First-principles data

Crystal & Space group & System & Method & Remark & Result & observed \\
\hline
ScMgAgSn & Pmmm, orthorhombic & - & r2SCAN meta-GGA & - & bare conduction-electron plasma energy E$_{p}$ 4.92 eV; minimum principal-axis bare plasma energy ħω_p,min 4.58 eV; ħω of the lowest plasmon 12.88 eV; fraction of incident sunlight absorbed by an opaque specimen 43 %; luminous transmittance of a 10 nm thick film 26 %; width of the hyperbolic frequency range 0.00 eV & - \\
ordered Sr$_{0.75}$Ca$_{0.25}$O & Cmmm, orthorhombic & temperature: 300 & Boltzmann equation in PET-MAD, on a structure that the potential relaxed and DFT didn't & - & relative coherence contribution to the lattice thermal conductivity at 300 K (BTE, machine-learned potential) 5.46 %; fraction of the scattering of heat-carrying phonons arising from four-phonon (4ph) processes at 300 K in a Boltzmann transport calculation with a machine learning interatomic potential (MLIP) 8.7 %; thermal-conductivity-weighted median phonon mean free path at 300 K from the BTE with a machine-learning interatomic potential 34.5 nm; aa component of the lattice thermal conductivity tensor at 300 K (phonon Boltzmann equation, ML interatomic potential) 6.54 W/m-K; κ$_{ph}$,b (300 K, MLIP + BTE) 6.72 W/m-K; lattice thermal conductivity along the c axis at 300 K (BTE, MLIP) 6.62 W/m-K & - \\
TeSO$_{4}$ & Cc, monoclinic & - & r2SCAN meta-GGA & - & energy above hull (E$_{hull}$) 90 meV atom⁻¹; cohesive energy 3.82 eV/atom; crystallographic density D$_{x}$ 4.10 g cm⁻³; heat of formation with spin-orbit effects included -1.045 eV/atom & - \\
Cs$_{3}$Sb$_{2}$(NO$_{3}$)$_{3}$F$_{6}$ & C2/c, monoclinic & - & r2SCAN meta-GGA & - & mean Cs Bader volume 36.5 Å³; mean Sb Bader volume 17.9 Å³; mean N Bader volume 5.8 Å³; mean O Bader volume 16.0 Å³; mean F Bader volume 16.7 Å³ & - \\
a-C$_{54}$Si$_{46}$ (2.572 g/cm3) & - & - & r2SCAN+rVV10 & a learned potential made the glass; the glass is under strong stress & constant-volume specific heat (harmonic approximation, 500 K) 1.04 J g⁻¹ K⁻¹; constant-volume specific heat (harmonic approximation, 600 K) 1.10 J g⁻¹ K⁻¹ & - \\
Co$_{3}$HoB$_{2}$ & P6/mmm & - & r2SCAN meta-GGA & - & volume per atom 10.6 Å³/atom & volume 10.99 Å³/atom (diffraction) \\
Ba$_{2}$BiTaO$_{6}$ & C2/m, monoclinic & - & HSE06, with r2SCAN's spin-orbit correction & - & computed absorber band gap in the cell 2.95 eV & Ba2BiTaO6 (R-3): band gap 3.2 eV (film, 40 nm, optical absorption) \\
CaNi$_{2}$O$_{4}$ & P-1, triclinic & - & r2SCAN+U & - & volume per atom 11.3 Å³/atom & - \\
CuMo$_{6}$Se$_{8}$ Chevrel phase & - & - & r2SCAN meta-GGA & - & enthalpy of formation -0.54 eV/atom & - \\
Ca$_{3}$W$_{2}$O$_{9}$ & R-3c, rhombohedral & - & HSE06 hybrid DFT & - & clamped-ion dielectric permittivity ε(∞) 4.23; lowest zone-center optical phonon frequency 31 cm⁻¹; max. Gamma-point phonon frequency (incl. LO/TO splitting) 916 cm⁻¹ & - \\
Ba$_{4}$Mn$_{3}$HfO$_{12}$ & R-3m, rhombohedral & - & r2SCAN+U & - & volume per atom 13.3 Å³/atom & - \\
Ti3PtN & Cmcm & - & r2SCAN meta-GGA & - & ρλ along the worst axis 23.8 ×10⁻¹⁶ Ω m² & - \\
MnGeOSe & P4/nmm & - & r2SCAN+rVV10 & - & mean Mn Bader volume 12.1 Å³; mean Ge Bader volume 22.4 Å³; mean O Bader volume 20.4 Å³; mean Se Bader volume 29.3 Å³ & - \\
KNaPb2As2 & P3m1 & - & r2SCAN+rVV10 & - & conduction-band effective mass parallel to the ab plane 0.23 m0; electron effective mass along c 0.43 m0 & - \\
Ni$_{2}$ZrSb & P6$_{3}$/mmc, hexagonal & - & r2SCAN meta-GGA & - & bare conduction-electron plasma energy E$_{p}$ 3.15 eV; minimum principal-axis bare plasma energy ħω_p,min 1.86 eV; fraction of incident sunlight absorbed by an opaque specimen 50 %; luminous transmittance of a 10 nm thick film 26 %; average interband ε₂ between 800 and 2500 nm 21 & - \\
SiP (silicon monophosphide) & R-3m, rhombohedral & electron transport & r2SCAN + spin-orbit coupling & The undoped crystal's own electrons and holes change the coefficient by 10 μV/K or more up to 10¹⁸ per cm³ at 600 K and up to 10¹⁹ at 900 K, and the second set's often at heavier doping and lower temperature too. Those values hang on the gap, and on giving electrons and holes the same relaxation time. r2SCAN usually makes a gap too narrow. HSE06 gives these bands a gap of 1.09 eV & Seebeck coefficient (1e+18 cm⁻³ doping, 300 K) -554 μV/K; Seebeck coefficient (1e+19 cm⁻³ doping, 300 K) -357 μV/K; Seebeck coefficient (1e+20 cm⁻³ doping, 300 K) -178 μV/K; Seebeck coefficient (1e+21 cm⁻³ doping, 300 K) -67 μV/K & - \\